Calculated properties

AcZnSbO5 (space group C2/c) was studied in r²SCAN, where its Sb 5s orbital occupancy per atom equals 0.7, its mean energy of the filled antimony 5s states measured from the valence band edge equals -7.86 eV, its Sb 5p orbital occupancy per atom equals 1.0, its mean energy of the filled antimony 5p states measured from the valence band edge equals -4.48 eV, its O 2p orbital occupancy per atom equals 5.0 and its mean energy of the filled oxygen 2p states measured from the valence band edge equals -2.08 eV. Within HSE, Zn2SnSe2S2 (space group P2) is found to have a theoretical VBM–CBM gap of 1.74 eV. Within r²SCAN+rVV10, K2PaBr6 (space group P21/c) is found to have a first-neighbor distance r(Pa–Br) of 2.79 Å and a first-neighbor distance r(K–Br) of 3.28 Å. Within r²SCAN+U+rVV10, (NH4)2CrCl5·H2O (space group Pnma) is found to have a ΔE_hull of 0.0 meV atom⁻¹ and a ρ of 2.08 g/cm³. Within r²SCAN, BiRhGeO6 (space group P-31c) is found to have a Bi 6s orbital occupancy per atom of 1.8, an E_F-referenced center of mass of the occupied Bi 6s partial DOS of -8.74 eV, a Bi 6p orbital occupancy per atom of 1.2, an E_F-referenced center of mass of the occupied Bi 6p partial DOS of -4.64 eV, a Rh 4d orbital occupancy per atom of 6.8 and an E_F-referenced center of mass of the occupied Rh 4d partial DOS of -3.99 eV. N-type conduction in orthorhombic palladium diselenide was studied in HSE06 with spin–orbit coupling, where its maximum S²σ/τ at room temperature equals 10 ×10¹⁰ W/(m K² s), its maximum S²σ/τ at 600 K equals 28 ×10¹⁰ W/(m K² s) and its maximum S²σ/τ at 900 K equals 49 ×10¹⁰ W/(m K² s). FeIr5 (space group P-62m) was studied in r²SCAN, where its (ρλ)_max (worst transport axis) equals 14.2 ×10⁻¹⁶ Ω m². A statistically disordered mixed crystal of Ga0.65In0.35TaO4 (space group P2/c) was studied in HSE, where its separation between the VBM and the conduction-band edge close to wave vector (0.29, 0.49, 0.35) equals 5.42 eV and its E_g to the CB edge at the BZ-boundary k-point (0, 0.5, 0) equals 5.59 eV. CdZnTe2 (space group Cm) was studied in r²SCAN+rVV10, where its Cd-projected ⟨ω_ph⟩ equals 99 1/cm, its Zn-projected ⟨ω_ph⟩ equals 132 1/cm and its Te-projected ⟨ω_ph⟩ equals 111 1/cm. Neutral V_Hf (site 3 of 3) in Hf5TiC2N4 (space group P-3m1) (36-atom simulation cell) was studied in HISS, where its mean density of states in a window of roughly ±0.4 eV centred on E_F equals 0.189 states/eV per atom. Within r²SCAN with HSE06 band edges, N_O in ordered Ga0.5Al1.5O3 (space group P-1) (Wyckoff 2i, x = 0.26, y = 0.51, z = 0.0, growth conditions giving the defect its lowest formation energy) is found to have a midgap formation energy of 2.46 eV. Al4NAs2Sb (space group I-42m) (at 0.5 GPa) was studied in r²SCAN, where its lowest zone-center optical phonon frequency (negative if imaginary) equals 108.5 1/cm, its relative permittivity ε_r (electronic contribution, averaged over directions) equals 9.490 and its n_∞ (orientational average) equals 3.081. AlB2-type HfB2 (space group P6/mmm) (at 300 K) was studied in r²SCAN (remark: metallic, and in good metals electrons carry most of the heat; the lattice part leaves out scattering by electrons, so may be too high), where its carrier thermal conductivity at room temperature according to the Wiedemann–Franz law equals 140 W/m·K, its κ_L,a equals 110 W/m·K, its κ_L,b equals 110 W/m·K and its phonon thermal conductivity parallel to c equals 100 W/m·K. Experimentally, it has a thermal conductivity of 104 W/(m K) (hexagonal) and a thermal conductivity of 104 W/(m K) (highest literature value, may be lowered by porosity and impurities). Within r²SCAN, Sr(BF4)2 (space group C2/m) is found to have a cell volume per atom of 11.8 Å^3/atom. As measured, Sr(BF4)2 (Pbca) has a volume of 14.03 Å³/atom (296 K, diffraction). Within r²SCAN, LiCeSbO (space group P4/nmm) is found to have a density of states at the Fermi level of 0.58 per eV per atom. Within GAM, NiPtAl2 (space group P4/mmm) (-1.6% uniaxial strain along [001]) is found to have a lowest zone-center optical phonon frequency (negative if imaginary) of 111.3 1/cm. Within r²SCAN+rVV10 with HSE06 band edges, Y_Sr in SrLaSbTe (space group R3m) is found to have a (+/0) donor level above the valence band of 0.90 eV and a (+/0) donor level below the conduction band of 0.01 eV. Within r²SCAN, MoNi2Pt6 (space group C2/m) is found to have an average QTAIM charge of Mo of 1.21 e, an average QTAIM charge of Ni of 0.27 e and an average QTAIM charge of Pt of -0.29 e. Within r²SCAN, ZrCoRhIn (space group F-43m) is found to have an average QTAIM charge of Zr of 1.58 e, an average QTAIM charge of Co of -0.44 e, an average QTAIM charge of Rh of -1.33 e and an average QTAIM charge of In of 0.18 e. Within r²SCAN, BaSrTa2O7 (space group Immm) is found to have an α_V/3 at 1000 K of 10.5 ×10⁻⁶ K⁻¹. Within r²SCAN+rVV10, chalcopyrite-type zinc tin antimonide is found to have an elastic compliance sum S11 + S12 at 0 K of 13.5 1/TPa, an elastic compliance constant s13 at T = 0 K of -6.72 1/TPa and an elastic compliance constant s33 at T = 0 K of 20.2 1/TPa. ZrPtZn (space group P-62m) was studied in SevenNet-0 (machine-learned potential), where its lowest zone-center optical phonon frequency (negative if imaginary) equals 38.15 1/cm. amorphous Ge29Si24Sb16Te31 was studied in r²SCAN+rVV10 (remark: a learned potential made the glass), where its constant-volume specific heat (harmonic approximation, 100 K) equals 0.188 J/g·K, its constant-volume specific heat (harmonic approximation, 150 K) equals 0.226 J/g·K, its constant-volume specific heat (harmonic approximation, 200 K) equals 0.247 J/g·K, its constant-volume specific heat (harmonic approximation, 250 K) equals 0.259 J/g·K, its constant-volume specific heat (harmonic approximation, 300 K) equals 0.267 J/g·K and its constant-volume specific heat (harmonic approximation, 400 K) equals 0.275 J/g·K. Pd3SnO6 (space group Cmmm) was studied in r²SCAN, where its ΔH_f equals -0.82 eV per atom.